[r²SCAN] MnNiRhSn in F-43m, No. 216, (111) surface plane: surface energy σ = 1.47 J m⁻²
[r²SCAN] Rh6Sn3B2Bi2 in P-62m, No. 189: ε2^inter(0.5 eV) = 113, ε2^inter(0.75 eV) = 56, ε2^inter(1 eV) = 38, ε2^inter(1.25 eV) = 31, ε2^inter(1.5 eV) = 24, ε2^inter(2 eV) = 16
[r²SCAN] Bi2Zr2O7 (bismuth zirconate) in Fd-3m, No. 227: elastic modulus c11 = 274 GPa, elastic modulus c12 = 112 GPa, elastic modulus c44 = 73.7 GPa
[r2SCAN+rVV10] Hg3HfSe2Cl6 in P-3m1, No. 164: shortest Hf–Cl bond length = 2.45 Å, shortest Hg–Se bond length = 2.52 Å
[r2SCAN+U] Ca2CeWO6 in R-3 (remark: One compound that might be among its lowest competing phases, Ce16O27 (from the Materials Project, space group P1, with 86 atoms in its primitive cell), went uncalculated, so the energy above the hull may be too low): energy above the convex hull = 124 meV/atom
[r2SCAN+rVV10] Ge42As27Se31 glass (at.%) (remark: a learned potential made the glass): harmonic vibrational heat capacity per unit mass at 100 K = 0.222 J/g·K, harmonic vibrational heat capacity per unit mass at 150 K = 0.271 J/g·K, harmonic vibrational heat capacity per unit mass at 200 K = 0.294 J/g·K, harmonic vibrational heat capacity per unit mass at 250 K = 0.307 J/g·K, harmonic vibrational heat capacity per unit mass at room temperature = 0.314 J/g·K, harmonic vibrational heat capacity per unit mass at 400 K = 0.321 J/g·K
[HSE06] RbYbBr3 in Pnma, No. 62: calculated band-gap energy = 3.06 eV
[HSE06] Tl3VSe2S2 in Fmm2, No. 42: mean atomic volume = 29.2 Å3/atom
[r2SCAN+rVV10] pyrite-type rhodium diselenide in Pa-3, No. 205: atomization energy per atom = 4.22 eV atom⁻¹
[HSE06] Ba3Hf2VO9 in C2/m, No. 12: calculated minimum direct energy gap = 2.75 eV, calculated fundamental gap including spin–orbit effects = 2.69 eV
[r²SCAN] Sc5Ru4Pb in R-3m, No. 166: calculated density = 7.89 g/cm^3, E_compound − E_competing phases = 17 meV/atom, atomization energy per atom = 5.37 eV atom⁻¹, DOS(EF) = 0.64 per eV per atom
[r²SCAN] Nb3W2Mo in P2/m, No. 10, +2.25% [001] uniaxial strain, lateral dimensions fixed (remark: without LO-TO splitting): maximum zone-center phonon frequency (no LO-TO splitting) = 233 1/cm
[r2SCAN+rVV10] WMo2Te4Se2 in P3m1, No. 156: calculated density = 7.82 g/cm^3
[r2SCAN+rVV10] Cs3Li2PuCl9 in P-3m1, No. 164: absolute local spin moment on Pu including SOC = 3.66 μB, spin contribution to the total magnetic moment with SOC = 3.84 μB per formula unit
[r2SCAN+rVV10] Tl3MgIn3Br8 in R-3m, No. 166: per-atom electron population of the occupied Tl(6s) states = 2.0, centroid of the occupied Tl 6s PDOS (E_VBM = 0) = -4.28 eV, per-atom electron population of the occupied Tl(6p) states = 0.8, per-atom electron population of the occupied In(5s) states = 1.9, centroid of the occupied In 5s PDOS (E_VBM = 0) = -2.51 eV, per-atom electron population of the occupied In(5p) states = 0.8
[r²SCAN] Zr6AgAu in Pm-3, No. 200: density of electronic states g(E) within roughly 0.2 eV on either side of the Fermi level = 1.067 states/eV per atom